Calculations on a ZrB2/Ge (111) stack with r2SCAN with HSE06 band edges (remark: this method failed its lab check) yield an n-SBH of 0.60 eV and a p-SBH of 0.06 eV.
Calculations on Co3NiSi2 (space group P-4m2) with LDA yield an atomic volume of 11.6 Å3/atom.
With r²SCAN, we obtain for Mg8Ga2Si (space group C2/m) a C_abs/V of a small sphere in water (400–700 nm) of 7.9 μm²/μm³ and a C_abs/V of a small sphere in water (700–1350 nm) of 3.2 μm²/μm³.
With HSE06, we obtain for Bi8SiF6 (space group C2/c) a calculated E_gap of 0.53 eV.
Calculations on nitrogen on the oxygen site (N_O) in O'-form P2O5 (4c site at fractional coordinates (0.23, 0.25, 0.01), growth optimized for forming this defect) with r2SCAN+rVV10 with HSE06 band edges (remark: further charges may be stable) yield a formation energy at the VBM for charge state 0 of 2.42 eV and a formation energy at the VBM for charge state -1 of 4.72 eV.
With r²SCAN, we obtain for ordered Ba0.875Sr0.0625Ca0.0625 (space group P4/mmm) a calculated E_gap of 0.00 eV.
With HSE06, we obtain for MnSe (space group P63mc) a calculated E_gap of 3.28 eV. Experiment gives MnSe (P63mc) a band gap of 3.5 eV (nanostructure, optical gap).
Calculations on Pa2AlGe5 (space group P4/mmm) with r²SCAN yield a rigidity modulus of 63 GPa and a tensile modulus of 158 GPa.
Calculations on Be3HgZn3Se7 (space group R3m) (in the unit cell of Be3HgZn3S7) with r²SCAN yield a m_h* (harmonic average over directions) of 0.575 m₀.
With r²SCAN, we obtain for Remeika phase Yb3Co4Ge13 a ΔE_f of -0.27 eV per atom.
Calculations on Hf4MoIr3 (space group I4/mmm) with MS1 yield a ΔE_f of -0.83 eV per atom.
With r2SCAN shifted to the HSE06 gap, we obtain for MgTa2Ir3Sb3 (space group Cc) a b-axis refractive index at 589 nm of 4.61, a refractive index at 589 nm in a direction 10° from the a axis of 4.61 and a refractive index at 589 nm nearly normal to the ab plane of 4.71.
Calculations on PbCdSe2 (space group C2/m) with PET-MAD-S 1.6 (machine-learned potential) yield a Hill shear modulus of 25.16 GPa, a modulus of elasticity (Hill average) of 65.41 GPa, a Poisson's ratio (Hill) of 0.300, a longitudinal wave speed c_L in a polycrystal of 3.405 km/s, a transverse acoustic velocity v_T in polycrystalline form of 1.821 km/s and a θ_D from elastic constants of 204.1 K.
With r2SCAN, against HSE06's band edges, we obtain for a rhodium interstitial defect (Rh_i) in α-Al4SiC4 a donor ionisation energy (E_C − E_D) of 1.13 eV, an acceptor transition level relative to the valence band maximum of 1.07 eV and a distance of the deepest charge transition level from the closer band edge of 0.87 eV.
Calculations on Eu2TmTaO6 (space group C2/m) with r2SCAN shifted to the HSE06 gap (remark: 4f levels left out) yield a calculated offset of the absorption onset above the band gap of 0.02 eV, a direct optical absorption onset E_onset at 10 μm⁻¹ of 2.54 eV, an α at 589 nm (direct transitions only) of 3.6 per μm and an ideal solar conversion efficiency of a 0.5 micron thick PV cell without phonon-assisted absorption of 22.9 %.
With r²SCAN, we obtain for CrFeRh4Ga2 (space group P4/mmm) an absorptive part of the interband relative permittivity at 0.5 eV of 47, an absorptive part of the interband relative permittivity at 0.75 eV of 32, an absorptive part of the interband relative permittivity at 1 eV of 28, an absorptive part of the interband relative permittivity at 1.25 eV of 29, an absorptive part of the interband relative permittivity at 1.5 eV of 30 and an absorptive part of the interband relative permittivity at 2 eV of 26.
Calculations on Cs4Mg3F10 (space group Cmce) with r2SCAN + SOC yield a spin-orbit-induced spin splitting in the valence band of 0.00 meV, a linear-in-k valence-band spin-splitting parameter of 0.00 eV Å, a SOC-induced conduction-band spin splitting of 0.00 meV and a spin-splitting parameter α of the conduction band of 0.00 eV Å.
With r²SCAN, we obtain for Cu5Zn (space group C2/m) a principal component of the electric field gradient at the zinc site of -0.21 ×10²¹ V/m², a Zn-site field-gradient asymmetry parameter of 0.44, an absolute value of eQV_zz/h at the zinc nucleus of 0.605 MHz and a highest Zn NQR frequency of 0.175 MHz.
With HSE06, we obtain for BaCaSi (space group P4/nmm) a calculated E_gap of 0.46 eV.
Calculations on the (0001) surface of BiSb3Te6 (space group R-3m) (ending in 4 Te over BiSb3, from the bulk band edges) with HSE06 yield a CBM depth below vacuum of 4.34 eV.
Calculations on Ta6ReTc (space group I4/mmm) with r²SCAN yield a calculated E_gap of 0.00 eV.
With r²SCAN, we obtain for verbeekite (PdSe2) a ΔE_f of -0.32 eV per atom.
Calculations on Cs3TiBr6 (space group C2/c) with r2SCAN+U+rVV10 yield an electron effective mass m_e* at 14° to [10−1] of 36 m₀.
With r2SCAN+U, we obtain for Ga2Cr4O9 (space group P-3c1) a ΔE_f of -2.29 eV per atom.
Calculations on LiMnVO4 (space group Cmcm) with r2SCAN+U yield an elastic stiffness constant C44 of 48.5 GPa, an elastic stiffness constant C55 of 37.8 GPa and an elastic stiffness constant C66 of 40.5 GPa.
With r2SCAN+D3(BJ), we obtain for MgHgS2 (space group P3m1) (+0.75% uniaxial strain along [1-100]) an atomic volume of 24.0 Å3/atom.
With r²SCAN, we obtain for Sc3Pd2Al (space group P4/mmm) (remark: metallic, and in good metals electrons carry most of the heat) a K/μ of 3.59, a P-wave velocity V_P of 4.75 km/s, a shear sound velocity of 2.14 km/s, an average speed of sound of 2.42 km/s, a characteristic Debye temperature Θ of 272 K and a minimum lattice thermal conductivity κ_min of 0.72 W/m·K.
Calculations on EuDy2S4 (space group Pnma) with r²SCAN yield a net magnetic moment excluding Dy 4f moments of 0.00 μB per formula unit.
Calculations on francisite-type BiCu3O2(SeO3)2I with r2SCAN+rVV10 shifted to the HSE06 gap yield a calculated offset of the absorption onset above the band gap of 0.24 eV, a direct optical absorption onset E_onset at 10 μm⁻¹ of 2.82 eV, an α at 589 nm (direct transitions only) of 0.00 per μm and an ideal solar conversion efficiency of a 0.5 micron thick PV cell without phonon-assisted absorption of 8.4 %.
With r²SCAN, we obtain for Sn(AsO4)F (space group Pnma) an optical permittivity ε_opt of 2.97, a lattice contribution to the permittivity ε_latt of 3.99, an optical index n of 1.72, a birefringence of 0.102, a sub-bandgap reflectance of 0.070 and an electronic polarizability of 9.20 Å³ per formula unit.
Calculations on L12 CrPt3 (space group Pm-3m) (-1.5% biaxial strain parallel to (001)) with LDA yield an average DOS within approximately ±0.2 eV of the Fermi level of 1.128 states/eV per atom, a spin polarization near the Fermi level of 59.10 %, a largest local magnetic moment (spin contribution) of 2.625 Bohr magnetons, a strain-induced change in total energy of 8.223 meV per atom and an average in-plane normal stress (+ tensile, − compressive) of -6.712 GPa. In experiments on unstrained CrPt3 (Pm-3m), the ordered moment is 2.88 μB (for Cr, polarized neutron diffraction).
Calculations on CaSb2S3O (space group Cm) with PBEsol yield a lowest zone-center optical phonon frequency (negative if imaginary) of -78.83 1/cm, an ε_∞ (isotropic average) of 7.477 and a static refractive index n(0) averaged over directions of 2.734.